When MnBi (P63/mmc) is measured, the volume is 24.50 Å³/atom (diffraction). At the DFT-r2SCAN level, low-temperature phase MnBi shows a cell volume per atom of 24.3 Å3/atom.
According to DFT-r2SCAN, Ba1 O6 Sb1 Ta1 in P3̄1c has a single-crystal elastic constant C11 of 215 GPa, a single-crystal elastic constant C12 of 110 GPa, a single-crystal elastic constant C13 of 50.6 GPa, a single-crystal elastic constant C33 of 96.9 GPa, a single-crystal elastic constant C44 of 32.6 GPa and a single-crystal elastic constant C15 of 15.8 GPa.
At the DFT (LDA) level, Cu1 Pd1 Ti1 in I4mm shows a near-Fermi-level density of states (DOS, window half-width ≈ 0.2 eV) of 0.652 states/eV per atom and an average band velocity magnitude at EF of 2.741 10⁵ m/s.
At the r2SCAN0 level, Ag2 Cu2 Te4 Ti1 in I4̄2m (+0.75% equibiaxial strain in (001)) shows a cell volume per atom of 27.0 Å3/atom.
According to r2SCAN+U, Mn1 O8 Sb1 Ti2 in Cmmm (temperature: 300 K) has a median mean free path of heat-carrying phonons of 18 nm, a v_median of heat-carrying phonons of 3.8 km s⁻¹ and a median phonon lifetime (heat-carrying modes) of 4.1 ps.
According to DFT-r2SCAN, Al1 Ga3 Zn1 in P1̄ has a R(450 nm) of 87 %, a R(550 nm) of 85 %, a R(633 nm) of 83 % and a R(650 nm) of 83 %.
According to DFT-r2SCAN, Ta3AlC in Pm-3m has a cell volume per atom of 15.6 Å3/atom.
At the r2SCAN+rVV10 level, Ga1 In1 Te3 in P2₁/c shows a dNN(Ga–Te) of 2.60 angstrom and a dNN(In–Te) of 2.83 angstrom.